First-principles data

Q: What does DFT (PBEsol) give for face-centered cubic La?
A: The Grüneisen parameter at room temperature is 0.093, the Cp (300 K) is 25.97 J/(mol K) and the entropy at 298.15 K is 59.19 J/(mol K).
Experimentally, La (P63/mmc) has a Grüneisen parameter of 0.7 and a heat capacity of 27.1 J/(mol K) (298.15 K, evaluated compilation). Experimentally, La (hexagonal, P63/mmc) has a standard entropy of 56.9 J/(mol K) (298 K).

Task: estimate the DFT (PBEsol) result for Si-I (P = 4 GPa).
Answer: Grüneisen parameter at room temperature 0.203, Cp (300 K) 19.62 J/(mol K) and entropy at 298.15 K 19.41 J/(mol K)
Measurements on Si (cubic, Fd-3m) at ambient pressure find a heat capacity of 20 J/(mol K) (single crystal) and a standard entropy of 4.5 cal/(mol K). Measurements on Si (diamond, Fd-3m) at ambient pressure find a Grüneisen parameter of 0.44.

Task: estimate the DFT (PBEsol) result for MgZnS₂ (magnesium zinc sulfide) (space group P-4m2).
Answer: Grüneisen parameter at room temperature 0.570, Cp (300 K) 89.04 J/(mol K) and entropy at 298.15 K 111.28 J/(mol K)

Q: What does DFT (PBEsol) give for zinc-blende CdS?
A: The Grüneisen parameter at room temperature is 0.449, the Cp (300 K) is 46.32 J/(mol K) and the entropy at 298.15 K is 72.50 J/(mol K).
Measurements on CdS (P63mc) find a heat capacity of 47.6 J/(mol K) (300 K). Measurements on CdS (greenockite, P63mc) find a standard entropy of 72.2 J/(mol K) (298.15 K). Measurements on CdS (wurtzite, P63mc) find a Grüneisen parameter of -0.8 (low-temperature limit, from thermal expansion).

Q: What does DFT (PBEsol) give for CdHgTe2 (space group P-4m2)?
A: The Grüneisen parameter at room temperature is 0.582, the Cp (300 K) is 98.00 J/(mol K) and the entropy at 298.15 K is 201.20 J/(mol K).

Task: estimate the DFT (PBEsol) result for Cu (space group Fm-3m).
Answer: Grüneisen parameter at room temperature 2.049, Cp (300 K) 24.17 J/(mol K) and entropy at 298.15 K 30.97 J/(mol K)
Experimentally, it has a Grüneisen parameter of 2 (fcc), a heat capacity of 24.8 J/(mol K) (300 K) and a standard entropy of 33.1 J/(mol K) (fcc, 298 K).

Task: estimate the DFT (PBEsol) result for zinc-blende ZnS (P = 7.5 GPa).
Answer: Grüneisen parameter at room temperature 0.431, Cp (300 K) 43.92 J/(mol K) and entropy at 298.15 K 56.56 J/(mol K)
In experiments on ZnS (F-43m) at ambient pressure, the standard entropy is 57.7 J/(mol K) (298 K, more stable of two crystalline forms). In experiments on ZnS (sphalerite, F-43m) at ambient pressure, the heat capacity is 11 cal/(mol K) (298 K). In experiments on ZnS (zincblende, F-43m) at ambient pressure, the Grüneisen parameter is -0.14 (low-temperature limit, from thermal expansion).